Simulation summary

Task: estimate the DFT-HSE06 result for Li3AgTe2 in #224.
Answer: calculated least direct gap 1.83 eV

Task: estimate the r²SCAN+rVV10 result for Cr(BF4)F in #13.
Answer: magnetisation 0.00 T and lead of parallel spins over the best other order -23.2 meV per magnetic atom

Task: estimate the EAM (force field) result for Ti2Ag in #139 (-1.5% biaxial strain in the (001) plane).
Answer: energy relative to the unstrained cell 2.442 meV/atom and mean in-plane stress, positive in tension -1.543 GPa

Task: estimate the HSE06@PBE result for a free-standing 2D crystal of SnSe2 (two layers, parallel, Se over Se).
Answer: calculated band gap 1.37 eV

Task: estimate the DFT-r2SCAN result for ThNi3Zn2 in #65.
Answer: density 9.97 g/cm³, cohesive energy 4.19 eV/atom and states at Fermi level 0.69 per eV per atom

Q: What does DFT-HSE06 give for MgThO3 in #161?
A: The calculated least direct gap is 6.28 eV.

Q: What does DFT-r2SCAN give for Fe3AlH in #221?
A: The lowest plasma frequency of any direction is 5.31 eV, the highest plasma frequency of any direction is 5.31 eV, the root-mean-square Fermi velocity is 5.00 10⁵ m/s, the resistivity times mean free path is 9.4 10⁻¹⁶ Ω m², the resistivity times mean free path, along the best axis is 9.4 10⁻¹⁶ Ω m² and the resistivity times mean free path, along the worst axis is 9.4 10⁻¹⁶ Ω m².

Task: estimate the DFT-r2SCAN result for FePbAs in #51.
Answer: net moment 0.00 μB per atom

Q: What does VASP (PBEsol with hybrid band edges) give for CuAlS2 with Zn impurities at 10^18.5 cm⁻³, obtained under growth conditions of T = 950 °C, anion share 1 and Cu share 1?
A: The log10 of the solubility per cm³ is 21.06 and the supersaturation is -0.742 eV.

Task: estimate the a learned potential, quasi-harmonic to first order, on a structure that the potential relaxed and DFT didn't result for Ba2Au3Ge5 in #115.
Answer: mean linear thermal expansion at 300 K by a learned potential 15.0 10⁻⁶/K, mean Grüneisen parameter at 300 K by a learned potential 1.93, thermal pressure coefficient at 300 K by a learned potential 3.50 MPa/K, thermal expansion along a at 300 K by a learned potential 13.3 10⁻⁶/K, thermal expansion along b at 300 K by a learned potential 13.3 10⁻⁶/K and thermal expansion along c at 300 K by a learned potential 18.5 10⁻⁶/K

Task: estimate the DFT-r2SCAN result for RbCu2F7 in #65.
Answer: largest atomic moment 1.09 μB, magnetisation 0.00 T and lead of parallel spins over the best other order -302 meV per magnetic atom

Task: estimate the DFT (LDA) result for B1 AgCl (started as rocksalt).
Answer: volume 19.2 Å³ per atom
In experiments on it, the volume is 21.33 Å³/atom (diffraction).

Task: estimate the PBEsol, quasi-harmonic to first order result for SrB2C6 in #191.
Answer: mean linear thermal expansion at 300 K by PBEsol 4.2 10⁻⁶/K, mean linear thermal expansion from 300 to 1000 K by PBEsol 5.6 10⁻⁶/K, mean Grüneisen parameter at 300 K by PBEsol 0.81 and thermal pressure coefficient at 300 K by PBEsol 1.23 MPa/K

Q: What does vdW-DF-cx give for PbMgGe2Cl14 in P-31c?
A: The density is 2.62 g/cm³ and the energy above competing phases is 33 meV/atom.

Q: What does phonons alone in r²SCAN, at 300 K give for NiZnSb in F-43m?
A: The mean free path of electrons at 300 K in r2SCAN is 13.3 nm.

Task: estimate the DFT (LDA) result for the (110) c-Si surface (13.6 Å film, hydrogen-capped).
Answer: surface ionization energy 4.61 eV

Task: estimate the DFT-r2SCAN result for PdAu4 in #87.
Answer: density 17.52 g/cm³, energy above competing phases 0 meV/atom, cohesive energy 3.60 eV/atom and states at Fermi level 0.29 per eV per atom

Task: estimate the r²SCAN+rVV10 result for Y3Bi5Se5S7 in #6.
Answer: energy of formation -1.13 eV per atom

Task: estimate the DFT (LDA) result for Sc3AgN in #221 (on the lattice of Sc3InN).
Answer: calculated band gap 0.00 eV

Task: estimate the DFT-PBEsol result for fluorite-type AuAl2 (at 2.5 GPa).
Answer: resistivity at 300 K 5.6 μΩ cm
In the lab, AuAl2 (Fm-3m) at ambient pressure shows a resistivity of 8 μΩ cm.

Task: estimate the DFT-r2SCAN result for Ba3LaBi3 in #161.
Answer: density 6.79 g/cm³, energy above competing phases -30 meV/atom and cohesive energy 3.66 eV/atom

Q: What does DFT-HSE06 give for CdBr2·H2O in Pnma?
A: The calculated least direct gap is 4.15 eV and the calculated band gap with spin-orbit coupling is 3.95 eV.

Task: estimate the r²SCANh result for K4HgO2F2 in #139.
Answer: calculated band gap 3.12 eV

Q: What does DFT-PBE give for Tl5Se2I in I4/mcm?
A: The density is 7.82 g/cm³, the energy above competing phases is 0 meV/atom and the cohesive energy is 2.53 eV/atom.